Computed values

When TiMo [Imma] is calculated with r2SCAN meta-GGA, the unscreened plasma energy of free electrons is 5.17 eV, the least unscreened plasma energy over polarisations is 4.25 eV, the lowest plasmon is 10.63 eV, the sunlight absorbed by an opaque piece is 37 %, the daylight through a 10 nm film is 16 % and the width of hyperbolic range is 0.00 eV.
We ran r2SCAN meta-GGA on cubic rubidium manganese trichloride and found that its lattice constant a is 5.029 Å, its density is 3.222 g/cm³ and its mean distance to the nearest neighbour is 2.723 Å. Measurements on RbMnCl3 (Pm-3m) find a = 5.058 Å (cubic perovskite, high-pressure phase quenched to ambient conditions). Measurements on RbMnCl3 (hexagonal, hexagonal BaTiO3 type, P63/mmc) find a density of 3.107 g/cm³ (X-ray density).
We ran r2SCAN meta-GGA on beta-calcium nitride (temperature: 300 K) and found that its median free path (heat carriers) is 36 nm, its median speed (heat carriers) is 3.6 km/s and its median lifetime (heat carriers) is 8.5 ps.
We ran r2SCAN meta-GGA on hexagonal Sr₄Zn₃F₁₄ [P6̄2m] and found that its field gradient Vzz (Zn) is 5.72 ×10²¹ V/m², its field gradient's asymmetry (Zn) is 0.31, its quadrupole coupling size (Zn) is 16.9 MHz and its highest NQR line (Zn) is 4.97 MHz.
We ran DFT (PBEsol) on tetragonal CaMgAu₂Si [I4̄m2] and found that its lowest optical phonon at the zone centre (negative if imaginary) is 52.92 cm⁻¹, its resistivity from phonons at 300 K (in the basal plane) is 26.13 μΩ cm, its resistivity from phonons at 300 K (along c) is 29.49 μΩ cm, its electron-phonon coupling constant λ is 0.644 and its electrons' mean free path at 300 K is 4.710 nm.
We ran r2SCAN meta-GGA on monoclinic lanthanum calcium borate (CaLa₂B₁₀O₁₉) [C2] and found that its electronic permittivity is 2.96, its ionic permittivity is 5.50, its refractive index is 1.72, its birefringence is 0.058, its reflectance below the gap is 0.070 and its electronic polarisability is 31.2 Å³ per formula unit.
When the tellurium–vacancy complex (Te_As–V_Ga) in CuAu-I ordered In₀.₅Ga₀.₅As [P4̄m2] (ordered alloy) is calculated with HSE06 hybrid DFT, the transition level above valence band (-1/-2) is 0.34 eV and the transition level below conduction band (-1/-2) is 0.29 eV.
When La2Pt3Ge [Pmm2] is calculated with r2SCAN meta-GGA, the elastic constant (C11) is 111 GPa, the elastic constant (C12) is 82.7 GPa, the elastic constant (C13) is 69.2 GPa, the elastic constant (C22) is 170 GPa, the elastic constant (C23) is 136 GPa and the elastic constant (C33) is 182 GPa.
We ran r2SCAN meta-GGA on trigonal Nb₂Cr₃Ni₇P₁₁S₂ [P3m1] and found that its largest atomic moment is 1.59 μB, its magnetisation is 0.00 T, its size of the spin polarisation at Fermi level is 0.00 % and its lead of parallel spins over the best other order is -40 meV per magnetic atom.
We ran r2SCAN+rVV10 on P212121 Ag2SiO3(001) on Pnma Rb2ZnCl4(001) and found that its work of separation is 0.70 J/m², its shortest distance across is 2.02 Å and its interface dipole is 0.09 eV.
We ran r2SCAN+rVV10 on triclinic Re₂TeSe₂S [P1̄] and found that its energy above hull is 25 meV/atom, its cohesive energy is 4.93 eV/atom, its density is 8.83 g/cm³ and its formation energy with spin-orbit coupling is -0.398 eV/atom.
When trigonal Mg₄Zn₂S₃Se₃ [P3m1] (constrained to the Cd₄Zn₂S₃Se₃ lattice) is calculated with r2SCAN meta-GGA, the lowest optical phonon at the zone centre (negative if imaginary) is 33.63 cm⁻¹.
When Rb2Ba2Ca3H12 [R-3] is calculated with an estimate of Ce³⁺'s light (PBEsol ΔSCF and a learned potential's force constants, scaled to measurement), the estimated energy of Ce³⁺'s 5d-4f emission is 2.06 eV.
We ran DFT (PBEsol) on monoclinic TiAlRu₂ [C2/m] and found that its density of states within about 0.4 eV of the Fermi level is 0.624 states/eV per atom and its highest zone-centre vibration of the computed cell is 350.2 cm⁻¹.
We ran r2SCAN+U on CoFeO(PO4) [Pnma] and found that its electrons per atom (filled shells, O 2p) is 5.1 and its band centre from the valence band top (filled shells, O 2p) is -3.63 eV.
We ran r2SCAN meta-GGA on orthorhombic TaNi₃ [Pmmn] and found that its density of states within about 0.2 eV of the Fermi level is 0.589 states/eV per atom.
We ran HSE06 hybrid DFT on cubic Tl₂HgPdF₆ [Fm3̄m] and found that its theoretical least direct gap is 2.65 eV.
We ran r2SCAN meta-GGA on orthorhombic Zr₅Ru₆Al [Immm] and found that its field gradient Vzz (Al) is -0.11 ×10²¹ V/m², its field gradient's asymmetry (Al) is 0.26, its quadrupole coupling size (Al) is 0.377 MHz and its highest NQR line (Al) is 0.112 MHz.
We ran PET-MAD-S 1.6 (machine-learned potential) on tetragonal Rh₂ZnAl [P4/mmm] and found that its lowest optical phonon at the zone centre (negative if imaginary) is 130.5 cm⁻¹.
When NbRh2Cu [P4/mmm] is calculated with DFT (PBEsol), the lowest optical phonon at the zone centre (negative if imaginary) is 139.3 cm⁻¹, the resistivity from phonons at 300 K (in the basal plane) is 10.80 μΩ cm, the resistivity from phonons at 300 K (along c) is 13.04 μΩ cm, the electron-phonon coupling constant λ is 0.156 and the electrons' mean free path at 300 K is 22.37 nm.
When tetragonal BaMgAsBr [P4/nmm] (-1% (110) biaxial strain) is calculated with DD-r2SCANH+SOC, the theoretical band gap is 2.29 eV.
We ran PET-OMat-S (machine-learned potential) on TaReGe [P-62m] and found that its elastic constant C44 is 116.2 GPa, its Poisson's ratio (Hill average) is 0.350, its longitudinal speed of sound in a polycrystal is 4.606 km/s, its transverse speed of sound in a polycrystal is 2.212 km/s and its elastic Debye temperature is 295.4 K.
We ran r2SCAN+U on Ca8Mn6Ti2O23 [Pmm2] and found that its net magnetic moment is 0.02 μB per atom.
When monoclinic zirconium trisulfide (ZrS₃) [P2₁/m] (uniaxial strain ∥ [100]: +0.75%) is calculated with GFN1-xTB (tight binding) (remark: doubtful: it relaxed to a cell whose proportions differ from the given one's by over 8%), the volume is 19.0 Å³ per atom.
We ran r2SCAN+rVV10 on amorphous Si73H18O9 at 2.255 g/cm³ (remark: a learned potential made the glass) and found that its Young's modulus is 94.355 GPa, its mean coordination is 3.779, its mean bond length is 2.251 Å, its formation energy is -0.161 eV/atom and its pressure is 2.764 GPa.
We ran r2SCAN meta-GGA on the (01-15) surface of NbMo4 [R-3m] and found that its surface energy is 2.93 J/m².
When F on O's site in La2Ag2O2TeSe [P4mm] (in the growth that favours it most) is calculated with r2SCAN with HSE06 band edges, the formation energy with Fermi level at valence band top (charge 0) is 1.53 eV and the formation energy with Fermi level at valence band top (charge -1) is 3.70 eV.
We ran r2SCAN+rVV10 with HSE06 band edges on Im3̄m Nb(110) on top of R3̄m Bi₂Se₃(0001) (remark: this method failed a lab check: a barrier's change between two metals on one substrate) and found that its hole barrier is 0.792 eV.
When monoclinic Li₂PaI₈ [C2/m] is calculated with r2SCAN+rVV10, the plasma frequency is 1.93 eV, the rms Fermi velocity is 5.77 ×10⁵ m/s, the resistivity times mean free path is 130 ×10⁻¹⁶ Ω m², the lowest plasma frequency is 0.08 eV, the highest plasma frequency is 3.34 eV and the resistivity times mean free path along best axis is 43.7 ×10⁻¹⁶ Ω m².
We ran r2SCAN+rVV10 on BiCuP2Se6 [R-3] (at 300 K) and found that its lattice thermal conductivity within one 100 nm grain (a) is 0.94 W/(m K), its lattice thermal conductivity within one 100 nm grain (b) is 0.94 W/(m K) and its lattice thermal conductivity within one 100 nm grain (c) is 0.37 W/(m K).
When Mg2PdAl [P4/mmm] (-1.2% uniaxial strain along [100]) is calculated with WC, the density of states within about 0.2 eV of the Fermi level is 0.347 states/eV per atom and the mean Fermi velocity is 9.024 10⁵ m/s.
When monoclinic Cu₂Ga₂SeS₃ [C2] is calculated with DFT (PBEsol) (remark: doubtful), the static dielectric constant is 11.9.